Calculated properties

YCuSnTe3 (P21/m) by r2SCAN+rVV10 -> conduction-band density-of-states effective mass 0.81 m_e, CB effective density of states at 300 K 1.8e+19 cm⁻³, gap to the next-higher conduction band 0.00 eV, hole effective mass 0.93 m_e, hole DOS effective mass 2.7 m_e, effective valence band density of states (300 K) 1.1e+20 cm⁻³
Cu₈SnS₈ (copper tin sulfide) (P4̄m2) by DFT-r2SCAN -> perceptual lightness L* 44, a* -7, colour coordinate b* -7, CIELAB chroma C* 10
BaCa2MoN4 (Pmn21) by DFT-r2SCAN -> E_hull 58 meV/atom, cohesion energy 5.01 eV/atom, ρ_calc 4.18 g/cm³
anapaite (Ca₂Fe(PO₄)₂·4H₂O) by r2SCAN+U shifted to the HSE06 gap -> refractive index for 589 nm light polarised at an angle of 19° to the a-axis 1.63, refractive index at 589 nm at 28° to the c axis 1.65, index of refraction at 589 nm along a principal axis tilted 21° from b 1.67
Sr₃La₄O₉ (strontium lanthanum oxide) (Cc), conduction-band electrons by r2SCAN+SOC -> absolute Seebeck coefficient S(T = 300 K) at doping level N = 1e+18 cm⁻³ -607 μV/K, absolute Seebeck coefficient S(T = 300 K) at doping level N = 1e+19 cm⁻³ -409 μV/K, absolute Seebeck coefficient S(T = 300 K) at doping level N = 1e+20 cm⁻³ -216 μV/K, absolute Seebeck coefficient S(T = 300 K) at doping level N = 1e+21 cm⁻³ -70 μV/K
GdKGeS₄ (P2₁), at 600 K by r2SCAN+rVV10 -> third-order anharmonic force in classically sampled thermal configurations as a percent of the harmonic force 26, percentage contribution of four-phonon processes to the scattering of heat-carrying phonons 19, percentage contribution of tunneling to thermal conductivity 29
Na₂MnFeF₇ (sodium manganese iron fluoride) (Imma) by r2SCAN+U -> hole mass along the a-axis 1.4 m_e
C₁₁H₄Cl₂F₃N₅O₃S₄ (P1̄) by r2SCAN+rVV10 -> heat of formation -0.33 eV/atom
intermetallic La₃Ni₂Al₃ (Cmcm) by DFT-r2SCAN -> perceptual lightness L* 81, a* -1, colour coordinate b* 2, CIELAB chroma C* 3
Zn₃CdSe₂Te₂ (R3m) by DFT-HSE06 -> theoretical Eg (direct) 1.465 eV
WCoGdNaO₆ (P2₁) by r2SCAN+U -> maximum integrated spin magnetization within an atomic sphere 6.86 μB, energy difference E_non-AM − EAM between the most stable non-altermagnetic and altermagnetic orders -1.4 meV per magnetic atom
AlN/AlGaN (Al fraction 0.8125) heterojunction, coherently strained to (0001)-oriented AlN by HSE06+SOC (remark: this method failed a lab check: barrier for holes) -> VBO (AlN relative to Al₀.₈₁₂₅Ga₀.₁₈₇₅N) -0.0879 eV
cadmium(II) sulfide(112̄0) surface (R3m), 4.1 Å film by DFT-PBEsol -> theoretical bandgap 2.30 eV; vs measured: bulk CdS (wurtzite, P63mc): band gap 2.5 eV
intermetallic Ca₂Ir₂Al (C2/c) by DFT-r2SCAN -> volume-normalized absorption cross section of a small nanosphere in water (400–700 nm) 15 μm²/μm³, volume-normalized absorption cross section of a small nanosphere in water (700–1350 nm) 6.5 μm²/μm³
intermetallic Sr₂AuZn₃ (Fmmm) by DFT-r2SCAN (remark: metallic, and in good metals electrons carry most of the heat) -> Pugh's ratio B/G 2.76, vl 3.23 km s⁻¹, shear-wave speed cs 1.60 km s⁻¹, average sound speed v_avg 1.79 km s⁻¹, ΘD 182 K, amorphous limit of the lattice thermal conductivity 0.42 W m⁻¹ K⁻¹
intermetallic VNi₂Ir(111) surface (P4/mmm) by DFT-r2SCAN -> surface energy per unit area 2.40 J m-2
intermetallic Zr₂V₃Cr (R3̄m) by PET-OMat-S (machine-learned potential) -> bulk modulus B 130 GPa
La₂MgNiO₆ (lanthanum magnesium nickel oxide) (R3̄), vacant O site (VO), in the growth that favours it most by r2SCAN with HSE06 band edges (remark: further charges may be stable) -> E_form (EF at midgap) 0.75 eV
vanadium(IV) oxide (C2/c) by DFT-HSE06 -> theoretical bandgap 2.31 eV; vs measured: VO2 (monoclinic): band gap 0.7 eV (semiconducting phase below 67 C)
SrMg₂Ga₂N₄ (strontium magnesium gallium nitride) (Cm) by an estimate of Ce³⁺'s light (r2SCAN+U ΔSCF and a learned potential's force constants, scaled to measurement) -> estimated Ce³⁺ 5d→4f emission energy 2.31 eV
RbAuH₃ (rubidium gold hydride) (I4/mmm) by optPBE-vdW -> bulk modulus B 16 GPa
W₂₃Rh₄₈Ge (tungsten rhodium germanide) (Pm) by DFT-r2SCAN -> shear modulus G 142 GPa, E 370 GPa
SnSb₂Te₄ (R3̄m) by rev-vdW-DF2 -> heat of formation -0.17 eV/atom; vs measured: formation enthalpy -143.6 kJ/mol, or -0.2126 eV/atom (powder, 298 K, EMF of concentration cells)
CdMgSeS (Pmm2), -0.75% biaxial strain in the (001) plane by DFT-HSE06 -> longest Se bond length in the first coordination shell 2.801 Å, ε⊥ (normal to the (001) plane) 0.561 %
InCrF₄ (indium chromium fluoride) (C2/c) by r2SCAN+U -> bulk modulus B 39 GPa
Ga₂ZnSeS₃ (P1) by DFT-r2SCAN (remark: signs depend on the cell's orientation) -> SHG coefficient d33 -0.74 pm/V, SHG coefficient d16 -0.59 pm/V, SHG coefficient d22 -0.56 pm/V, SHG coefficient d12 0.34 pm/V
(C₄H₆O₂N₂)(C₂H₂O₄)·2H₂O (P1̄) by r2SCAN+rVV10 -> Pugh's ratio B/G 2.60, vl 4.35 km s⁻¹, shear-wave speed cs 2.19 km s⁻¹, average sound speed v_avg 2.46 km s⁻¹, ΘD 358 K, amorphous limit of the lattice thermal conductivity 1.2 W m⁻¹ K⁻¹
intermetallic La₂Zn₃Ga₄Sn (P4̄m2) by DFT-r2SCAN -> bulk modulus B 73 GPa
Nb₃TiYCa₃O₁₂ (Pc) by DFT-r2SCAN -> ρ_calc 5.02 g/cm³, decomposition energy (negative if stable) 96 meV/atom, cohesion energy 6.58 eV/atom, electronic density of states at the Fermi level N(EF) 0.28 per eV per atom
KMnAlO₄ (potassium manganese aluminum oxide) (P2/m) by DFT-HSE06 -> largest unsigned sphere-projected magnetic moment among manganese sites 2.68 μB
WSi₄C₅ (P3m1), B-for-Si substitution (BSi) (site 2 of 4), 1 in 16 by DFT-HSE06 (remark: doubtful: it includes the strain energy of another functional's geometry) -> substitution energy E_sub 2.02 eV
Ba₂PuO₁₀P₂ (C2/m) by r2SCAN+U -> 3p orbital population per P atom (occupied states) 1.1, DOS-weighted average of E − E_VBM over occupied P 3p states -4.58 eV, 2p orbital population per O atom (occupied states) 4.9, DOS-weighted average of E − E_VBM over occupied O 2p states -2.49 eV